DFT results

Within MACE-MPA-0 (machine-learned potential), Ir3W2Zn (P4/mmm, No. 123) is found to have a lowest optical phonon at the zone centre (negative if imaginary) of 67.38 cm⁻¹.

As2GaInP2SnZn (P1, No. 1) was studied in r2SCAN+rVV10, where its calculated least direct gap equals 0.89 eV.

Within hybrid DFT (HSE06), MoS2 (molybdenum(IV) sulfide) (P-6m2, No. 187) is found to have an electronic permittivity of 9.95, a refractive index of 3.15, a birefringence of 1.624, a reflectance below the gap of 0.269 and an electronic polarisability of 10.6 Å³ per formula unit. As measured, MoS2 (P63/mmc) has an electronic permittivity of 6.2 (single crystal, along c, oscillator fit to polarized infrared reflectance). As measured, MoS2 (layered, uniaxial, P63/mmc) has a size of the birefringence of 1.34 (at 1550 nm, optically negative, spectroscopic ellipsometry). As measured, MoS2 (molybdenite, P63/mmc) has a refractive index of 4.7 (at 589.3 nm).

F11Ni6O (P1, No. 1) was studied in r2SCAN+U, where its electrons per atom (filled shells, Ni 3d) equals 8.1, its band centre from the valence band top (filled shells, Ni 3d) equals -2.10 eV, its electrons per atom (filled shells, O 2p) equals 4.8, its band centre from the valence band top (filled shells, O 2p) equals -2.80 eV, its electrons per atom (filled shells, F 2p) equals 5.7 and its band centre from the valence band top (filled shells, F 2p) equals -3.60 eV.

MgTaCoIr (F-43m) was studied in DFT (r2SCAN), where its states at the Fermi level per eV per atom of its element (Ta 5d) equals 0.46, its states at the Fermi level per eV per atom of its element (Co 3d) equals 0.26 and its states at the Fermi level per eV per atom of its element (Ir 5d) equals 0.22.

Within r2SCAN + spin-orbit coupling, B2MnTa2 (Immm, No. 71) is found to have a magnetic anisotropy constant of 3.80 MJ/m³ and a magnetic anisotropy energy of 1.3 meV per magnetic atom.

CaI4In (C2/m, No. 12) was studied in r2SCAN+rVV10, where its layer thickness between outermost nuclei equals 3.60 Å, its layer spacing in the crystal equals 6.95 Å and its shortest contact between layers equals 4.16 Å.

Within DFT (r2SCAN), Al2LaPd4Zr (P-6m2, No. 187) is found to have an absorption of a small sphere in water (400 to 700 nm) of 17 μm²/μm³ and an absorption of a small sphere in water (700 to 1350 nm) of 8.9 μm²/μm³.

CsLuO2 (R-3m) was studied in MACE-MPA-0 (machine-learned potential) (remark: without LO-TO splitting), where its highest zone-center phonon frequency equals 456 cm-1.

Within r2SCAN+rVV10, Ga3S7 (R-3m, No. 166) is found to have a volume of 19 Å³/atom.

Ga2H2O9STe (P21/m, No. 11) was studied in r2SCAN+rVV10, where its volume equals 11 Å³/atom. Experimentally, it has a volume of 11.27 Å³/atom (100 K, diffraction).

Cd4I3P2 (Pbca, No. 61) was studied in SCAN, where its calculated least direct gap equals 1.93 eV.

CaHgCd2Se4 (I-42m) (temperature: 300) was studied in DFT (PBEsol), where its lattice thermal conductivity along c at 300 K by the Boltzmann equation in PBEsol equals 0.75 W/(m K).

Within DFT (r2SCAN), Li3MnNp3Se8 (R-3m, No. 166) is found to have a nearest neighbours (Mn–Se) of 2.68 Å, a nearest neighbours (Li–Se) of 2.82 Å and a nearest neighbours (Np–Se) of 2.88 Å.

Within r2SCAN+rVV10, Rb2CaSn2Se4 (C2/m) is found to have an energy above hull of 17 meV/atom, a cohesive energy of 3.63 eV/atom, a density of 4.52 g/cm³ and a formation energy with spin-orbit coupling of -1.223 eV/atom.

Within hybrid DFT (HSE06), a F–F defect pair (FO–FO) in alpha-quartz germanium oxide (P3121, No. 152) is found to have a binding energy (positive if they attract) (F_O(+1) + F_O(+1) → F_O–F_O(+2)) of -0.36 eV, a binding energy (positive if they attract) (F_O(-1) + F_O(+1) → F_O–F_O(0)) of 1.85 eV and a binding energy (positive if they attract) (F_O(-1) + F_O(-1) → F_O–F_O(-2)) of -0.38 eV.

BeO (beryllium monoxide) (Fm-3m, No. 225) was studied in r2SCAN+U, where its formation energy equals -2.5 eV/atom. When BeO (P63mc) is measured, the formation enthalpy is -610.9 kJ/mol (298 K).

The (010) surface plane of Hg3S4Zn (Cm, No. 8) (10.1 Å film) was studied in hybrid DFT (HSE06), where its calculated band gap equals 1.7 eV.

Within r2SCAN+rVV10, amorphous In60Sn35Ga5 oxide (remark: a learned potential made the glass; this method failed its lab check; its conductivities tend to be low) is found to have a Allen-Feldman thermal conductivity (100 K) of 0.438 W/(m K), a Allen-Feldman thermal conductivity (150 K) of 0.574 W/(m K), a Allen-Feldman thermal conductivity (200 K) of 0.669 W/(m K), a Allen-Feldman thermal conductivity (250 K) of 0.734 W/(m K), a Allen-Feldman thermal conductivity (400 K) of 0.835 W/(m K) and a Allen-Feldman thermal conductivity (500 K) of 0.865 W/(m K).

Within DFT (r2SCAN), AlPtRuSc (Pmmm, No. 47) is found to have a shear modulus of 90.1 GPa, a Young's modulus of 232 GPa, a Poisson ratio of 0.29, a density of 10.1 g/cm³, a hydrostatic bulk modulus of 184 GPa and a universal anisotropy index of 0.20.

AuTa (P4/mmm, No. 123) was studied in DFT (PBEsol), where its lowest optical phonon at the zone centre (negative if imaginary) equals 107.8 cm⁻¹.

CuGa3La2 (P-6m2, No. 187) was studied in DFT (r2SCAN), where its resistivity times mean free path along worst axis equals 26.9 ×10⁻¹⁶ Ω m².

Ba6Co3Cu6O22Y3 (P2/m, No. 10) was studied in hybrid DFT (HSE06), where its sizes of the largest moments within atomic spheres (Co) equals 2.56 μB, its sizes of the largest moments within atomic spheres (Cu) equals 0.72 μB and its sizes of the largest moments within atomic spheres (O) equals 0.19 μB.

Within r2SCAN+U, alpha-titanium(II) oxide (at 600 K) is found to have a lattice thermal conductivity within one 100 nm grain (a) of 7.0 W/(m K), a lattice thermal conductivity within one 100 nm grain (b) of 7.4 W/(m K) and a lattice thermal conductivity within one 100 nm grain (c) of 6.1 W/(m K).

Within r2SCAN+rVV10 with HSE06 band edges, interstitial As in In3AlAs4 (P-43m) (remark: further charges may be stable) is found to have a unpaired electrons (charge +3) of 0.00, a unpaired electrons (charge +1) of 0.00 and a unpaired electrons (charge 0) of 1.

GaGdRh (P-62m, No. 189) (on the lattice of LaRhGa) was studied in DFT (PBEsol), where its mean distance to the nearest neighbour equals 2.774 Å and its mean distance from the Gd site to its 15 nearest neighbours equals 3.279 Å.

A Zr vacancy defect (VZr) in ZrSiO4 (zirconium(IV) silicate) (I41/amd, No. 141) was studied in r2SCAN with HSE06 band edges, where its emission width at 300 K (electron capture at charge -3) equals 0.81 eV.

Within DFT (r2SCAN), NiRh4SnZn2 (P4/mmm, No. 123) is found to have a permittivity at 633 nm (ε1) of -1.6 and a permittivity at 633 nm (ε2) of 25.

Within DFT-LDA, theta-Al13Fe4 (C2/m, No. 12) is found to have a spin moment of Fe of 0.00 μB.

Ge2Pt3 (Cmcm, No. 63) was studied in DFT (r2SCAN), where its nearest neighbours (Pt–Ge) equals 2.55 Å.

a Ca0.5Ta0.5O1.5N0.17/4H-SiC stack was studied in r2SCAN with hybrid band edges (remark: a learned potential made the glass; this method failed a lab check: barrier for electrons), where its electron barrier equals 0.220 eV.

PtSSe on MoSe2 was studied in r2SCAN+rVV10 with HSE06 band edges, where its electron barrier from the lower sheet into the upper equals -0.038 eV.